Simulation summary

Compound, Symmetry, System, Functional, Remark, Result, experiment
In₄Ga₂As₃Sb₃, P3m1, uniaxially strained by +0.5% along [1-100], PET-OMat-S (machine-learned potential), -, "energy relative to the unstrained cell 0.137 meV/atom; uniaxial stress, positive in tension 0.270 GPa", -
AgPuF₆, P-31c, -, r2SCAN+U, -, "electrons per atom (filled shells, Ag 4d) 9.8; band centre from the valence band top (filled shells, Ag 4d) -0.74 eV; electrons per atom (filled shells, Pu 6d) 1.2; band centre from the valence band top (filled shells, Pu 6d) -4.64 eV; electrons per atom (filled shells, Pu 5f) 4.5; band centre from the valence band top (filled shells, Pu 5f) -2.86 eV", -
LiYbPb, P-6m2, -, r2SCAN, -, volume 24.6 Å³/atom, "volume = 25.42 Å³/atom (293 K, diffraction)"
Sc₅InGa₄, P4/mmm, -, r2SCAN, "metallic, and in good metals electrons carry most of the heat", bulk over shear modulus 2.30; longitudinal sound speed 4.88 km/s; transverse sound speed 2.56 km/s; mean sound speed 2.86 km/s; Debye temperature 317 K; minimum lattice thermal conductivity 0.77 W/(m K), -
SrCu₂Se₂, P-3m1, -, r2SCAN, -, electron mass (in the ab plane) 0.14 m_e; electron mass (along c) 0.16 m_e, -
RuPd4Al5, P4/mmm, 99Ru Mössbauer spectrum, r2SCAN, -, isomer shift against Ru metal (Ru) -0.45 mm/s; quadrupole coupling (Ru) 0.31 mm/s; field gradient Vzz (Ru) 4.03 ×10²¹ V/m²; field gradient's asymmetry (Ru) 0.00, -
CoTi₂Te₅, P2₁/m, -, r2SCAN+rVV10, -, calculated band gap 0.00 eV, -
Fr₄PtS, P4/mmm, -, r2SCAN, -, electron mass (in the ab plane) 0.32 m_e; electron mass (along c) 0.41 m_e, -